DFT results

Ga2CuAsS2 (space group I-4m2, #119), temperature: 300 by Boltzmann equation in PET-MAD, on a structure that the potential relaxed and DFT didn't -> κC/(κP + κC) at 300 K (phonon BTE, ML potential) 2 %, Γ_4ph/Γ_total of heat-carrying modes (300 K, BTE, ML potential) 16 %, thermal-conductivity-weighted median phonon mean free path at 300 K from the BTE with a machine-learning interatomic potential 127.0 nm
rock salt SrO, biaxially strained by +0.5% in the (111) plane by PBEsol+D3 -> computed bandgap energy 3.14 eV [lab value: unstrained SrO (rocksalt, Fm-3m): band gap 6.1 eV (powder, O K-edge XES and XAS)]
MgCs2H4 (space group I4/mmm, #139) by AFQMC on cohesion (against r²SCAN) -> AFQMC correction to E_coh 0.03 eV atom⁻¹
PdTl2Cl6 (space group Fm-3m, #225) by r²SCAN+rVV10 -> density 5.35 g/cm3, signed distance to the hull of all other phases (positive above) -42 meV/atom, cohesive energy of the solid 2.87 eV atom⁻¹
Cu4Li9Cl7 (space group Cmmm, #65) by r2SCAN -> lowest plasma energy Ep over electric-field directions 0.00 eV, total solar absorptance of a smooth, flat surface 56 %, second-highest principal plasma energy divided by the highest 0.79
MoPt2-type VPt2 (space group Immm) by PBEsol -> unit-cell edge length a 2.706 Å, lattice parameter b 3.777 Å, unit-cell parameter c 8.295 Å, density 17.28 g/cm3, average nearest-neighbour interatomic distance 2.671 Å [lab value: a = 2.73, b = 3.8, c = 8.323 Å (diffraction, on the paper's own axes)]
MgGeS3 (space group R-3) by PBEsol (remark: without LO-TO splitting) -> highest-frequency Γ mode without LO–TO splitting 366 cm^-1
VNbN2 (space group P-6m2, #187) by r2SCAN -> phonon resistivity ρph perpendicular to c at T = 300 K 22.50 μΩ cm, phonon resistivity ρph parallel to c at T = 300 K 21.30 μΩ cm, EPC constant λ 0.203, electronic MFP λe (T = 300 K) 11.57 nm
Rh2RuCaB2 (space group Cmmm, #65) by r2SCAN -> volume 13.0 Å³ per atom
nitronium nitrate (N2O5) (space group P63/mmc, #194) by r2SCAN -> mean screening shift of the O 1s core level 2.49 eV
w-AlN, at 4 GPa by GW (G0W0@PBE) -> computed bandgap energy 5.99 eV [lab value: AlN (2H, P63mc) at ambient pressure: band gap 6.2 eV (300 K)]
6H-SiC, initial symmetry P63mc, configuration 1 by PET-OMAD-S (machine-learned potential) (remark: doubtful: the k-mesh, or the interpolation on it, may be too coarse) -> Tr(κL)/3 at 300 K 364.3 W/(m·K), c-axis κ_lat at 300 K 281.0 W/(m·K), lattice thermal conductivity (κxx + κyy + κzz)/3 at 300 K with one isotope per element 410.1 W/(m·K) [lab value: thermal conductivity 4.9 W/(cm K), or 490 W/(m K) (6H, 300 K), thermal conductivity 273 W/(m K) (6H, single crystal, along c, 300 K, semi-insulating)]
ThLi2N2 (space group P-3m1, #164), temperature: 300, carriers: holes, doping: 19 by r2SCAN -> optical dielectric constant (AMSET input) 6.2, AMSET input static dielectric constant ε0 23.7, effective polar optical phonon energy ħω_po 71 meV, longitudinal elastic constant supplied to AMSET 206 GPa
RbCl3 (space group Pnma, #62) by HSE06 -> computed minimum direct energy gap 4.04 eV
MgTi2 (space group P63/mmc, #194), in the Ti2Ga lattice by LDA (remark: doubtful) -> net magnetic moment μ 0.00 μB/atom
wurtzite CdTe (space group P63mc, #186) by r2SCAN -> volume 35.4 Å³ per atom [lab value: CdTe (F-43m): volume 34.01 Å³/atom (diffraction)]
Sn2AuSb2 (space group Aea2, #41) by PET-OMat-S (machine-learned potential) -> formation energy 0.00 eV atom⁻¹
WTaC2 (space group Imm2) by PBE -> D(E) averaged from about 0.2 eV below to about 0.2 eV above EF 0.587 states/eV per atom, ⟨vF⟩ 3.246 10⁵ m/s
2H graphite (C), 2D sheet, 4-layer by r²SCAN+rVV10 -> cleavage energy Ecl 0.42 J m-2
defect chalcopyrite Ga2HgS4 by r2SCAN -> computed bandgap energy 2.19 eV [lab value: band gap 2.79 eV (thiogallate, 300 K, indirect, optical)]
SnCuMg (space group P4/nmm, #129) by r²SCAN, from the optical spectrum -> Drude plasma energy ħω_p 6.15 eV
CoAl2 (space group Fm-3m) by r2SCAN -> volume 14.7 Å³ per atom
AgOsSc2 (space group Fm-3m, #225) by phonons alone in PBEsol, at 300 K -> electronic mean free path ℓ at T = 300 K 12.3 nm
anti-rutile Ti2N, uniaxial [110] strain of +1.6% by PBEsol -> unit-cell edge length a 4.935 Å, unit-cell parameter c 2.994 Å, density 5.000 g/cm3, average nearest-neighbour interatomic distance 2.058 Å, shortest bond length from N to its first coordination sphere 2.050 Å, d_max from N to its first coordination shell 2.092 Å [lab value: unstrained Ti2N (P42/mnm): density 4.913 g/cm³ (X-ray density); unstrained Ti2N (β, TiO2 type, P42/mnm): a = 4.946, c = 3.03 Å]
periclase (MgO), biaxially strained by -1.2% in the (111) plane by PBEsol -> volume 9.2 Å³ per atom [lab value: unstrained MgO (Fm-3m): volume 9.35 Å³/atom (300 K, diffraction)]
NiHf5Sb3 (space group P63/mcm, #193) by r²SCAN+rVV10 -> net magnetic moment μ 0.00 μB/atom
ZrCaS3 (space group R3c, #161) by r²SCAN+D3 -> formation energy -2.02 eV atom⁻¹
WCr2AlO8 (space group Imm2, #44) by PBE+U -> net magnetic moment μ 0.42 μB/atom
Be2Sc2C2O (space group R-3m, #166) by r2SCAN -> volume 9.7 Å³ per atom
CoThSi (space group I41md, #109) by r2SCAN -> volume 19.3 Å³ per atom
K3OI (space group Pm-3m, #221) by r²SCAN+rVV10 (remark: without LO-TO splitting) -> highest-frequency Γ mode without LO–TO splitting 234 cm^-1
Gd2Co3B6 (space group Cmmm) by r2SCAN -> net magnetic moment μ 0.00 μB/atom